Calculated properties

When In-site Co (CoIn) in InAl2P3 [No. 9] (under the most favorable growth conditions for the defect) is calculated with r2SCAN with HSE06 band edges, the formation energy with Fermi level at valence band top (charge +2) is 2.12 eV, the formation energy with Fermi level at valence band top (charge +1) is 1.80 eV, the formation energy with Fermi level at valence band top (charge 0) is 2.11 eV, the formation energy with Fermi level at valence band top (charge -1) is 2.86 eV and the formation energy with Fermi level at valence band top (charge -2) is 5.23 eV. When YMn2GeSi [No. 107] is calculated with r²SCAN, the bulk modulus is 91 GPa. We ran r2SCAN+U shifted to the HSE06 gap on K2NaFeO3 [No. 67] and found that its onset of direct absorption at 1 per μm is 4.24 eV, its calculated onset above band gap is 0.26 eV, its onset of direct absorption at 10 per μm is 4.51 eV, its direct absorption at 589 nm is 0.00 per μm and its efficiency of an ideal solar cell 0.5 μm thick by direct absorption is 0.0 %. When Co3RhAs4 [No. 6] is calculated with r²SCAN, the net magnetic moment is 0.17 μB/atom. We ran PBEsol, with the gap widened to HSE06's on wurtzite beryllium monoxide and found that its electronic permittivity with the gap widened to HSE06's is 2.9 and its static permittivity with the gap widened to HSE06's is 6.9. We ran OFR2 on zinc-blende CdSe [F-43m] (+1.5% uniaxial strain along [111]) and found that its calculated band gap is 0.70 eV. In experiments on unstrained CdSe (zincblende, F-43m), the band gap is 1.7 eV (300 K). We ran r²SCAN on Sc2NbO5 [No. 1] and found that its density is 4.51 g/cm³, its energy above competing phases is 82 meV/atom and its cohesive energy is 6.99 eV/atom. When SrNiP2 [No. 63] is calculated with r²SCAN, the resistivity times mean free path along worst axis is 44.3 ×10⁻¹⁶ Ω m². We ran HSE06 on a (021)-oriented LaCoB3O7 surface [No. 67] (BO3-terminated, with B beneath, from the bulk band edges) and found that its surface ionization energy is 6.57 eV. We ran r²SCAN on Zr2CuZn16 [No. 160] and found that its electrons per atom (filled shells, Zr 4d) is 3.8, its band centre from the Fermi level (filled shells, Zr 4d) is -1.91 eV, its electrons per atom (filled shells, Cu 3d) is 9.8, its band centre from the Fermi level (filled shells, Cu 3d) is -3.24 eV, its electrons per atom (filled shells, Zn 3d) is 10 and its band centre from the Fermi level (filled shells, Zn 3d) is -7.93 eV. When Ba2YGaO5 [No. 14] is calculated with r²SCAN, the elastic constant (C11) is 134 GPa, the elastic constant (C12) is 43.9 GPa, the elastic constant (C13) is 55.6 GPa, the elastic constant (C22) is 184 GPa, the elastic constant (C23) is 60.3 GPa and the elastic constant (C33) is 153 GPa. We ran r²SCAN on CaRh2B2 [Fddd] and found that its volume is 14.4 Å³/atom. As measured, it has a volume of 14.29 Å³/atom (diffraction). When EuH2SiO4 [No. 122] is calculated with r2SCAN shifted to the HSE06 gap, the refractive index at 589 nm (across c) is 1.75 and the refractive index at 589 nm (along c) is 1.71. When Cu2ZnHfSe4 [No. 82] is calculated with PET-OMAD-S (machine-learned potential), the shear modulus (Hill average) is 16.01 GPa, the Young's modulus (Hill average) is 44.53 GPa, the elastic constant C11 is 81.28 GPa, the elastic constant C12 is 60.46 GPa, the elastic constant C13 is 60.95 GPa and the elastic constant C33 is 83.24 GPa. We ran r2SCAN+U on MnIr2O4 [No. 227] and found that its largest atomic moment is 4.12 μB, its magnetisation is 0.00 T and its lead of parallel spins over the best other order is -8.1 meV per magnetic atom. We ran r²SCAN on SrPd4Bi [No. 216] and found that its volume is 19.5 Å³/atom. When a (110)-oriented Zr2FeIn surface [No. 123] (11.1 Å thick) is calculated with LDA (remark: doubtful: it includes the strain energy of another functional's geometry), the surface energy is 1.56 J/m2. When TaRh3 on SiGe(001) is calculated with r²SCAN, the interface energy is -0.10 J/m². We ran r2SCAN+rVV10 on Ba4Sb4Se11 [No. 58] and found that its energy above hull is 0.0 meV/atom, its cohesive energy is 3.85 eV/atom, its density is 5.50 g/cm³ and its formation energy with spin-orbit coupling is -1.220 eV/atom. We ran r²SCAN on MnGeO [No. 44] and found that its net magnetic moment is 0.00 μB/atom. We ran MS1 on GeSi2 [No. 156] (uniaxial strain ∥ [0001]: -1.2%) and found that its energy relative to the unstrained cell is 2.044 meV/atom and its uniaxial stress, positive in tension is -2.546 GPa. When a random alloy of Ba0.75Ca0.25Zn2Si2 [I4/mmm] is calculated with r²SCAN, the mixing energy is 8.6 meV/atom, the interaction parameter is 0.229 eV per shared site, the density is 5.02 g/cm³ and the volume above Vegard's law is 0.2 %. When La2ScNi9 [R-3m] is calculated with r2SCAN with spin–orbit coupling, the orbital moments (spins along c, La) is -0.002 μB, the orbital moments (spins along a, La) is -0.001 μB and the orbital moments (spins along a, Sc) is -0.002 μB. When Zr2Ru3Bi2 [No. 160] is calculated with r²SCAN, the volume is 19.3 Å³/atom. We ran r2SCAN+U+rVV10 on Cs2KCrCl6 [No. 225] and found that its energy above hull is 0.0 meV/atom and its density is 3.21 g/cm³. We ran r2SCAN+rVV10 on ordered AuTe0.5S0.5 [No. 8] and found that its reflectance (450 nm) is 46 %, its reflectance (550 nm) is 48 %, its reflectance (633 nm) is 47 % and its reflectance (650 nm) is 46 %. We ran r2SCAN+rVV10 shifted to the HSE06 gap on SrYAgSe3 [No. 63] and found that its refractive index at long wavelengths is 2.57, its electronic permittivity is 6.63, its refractive index at 589 nm is 2.78, its birefringence at long wavelengths is 0.030, its birefringence at 589 nm is 0.046 and its onset of direct absorption at 1 per μm is 2.52 eV. We ran r²SCAN on La6IrO12 [No. 148] and found that its volume is 16.0 Å³/atom. We ran r2SCAN+rVV10 on Au3SbSe4 [No. 2] and found that its volume is 23.6 Å³/atom. We ran r2SCAN+U on Be3Fe4Si3O12Se [P2] and found that its largest spin moment within a sphere is 3.36 μB, its mean spin splitting in the top 1 eV of filled states is 0.008 eV, its mean spin splitting in the bottom 1 eV of empty states is 0.007 eV and its best other order less best altermagnet is 0.1 meV per magnetic atom. We ran LDA on TaNbAgF12 [No. 1] and found that its density of states within about 0.4 eV of the Fermi level is 0.224 states/eV per atom. We ran r²SCAN on a (100)-oriented Fe2Pt3 surface [No. 43] (Pt-terminated, with Fe beneath) and found that its outer atoms move out from slab middle (Pt) is -0.13 Å.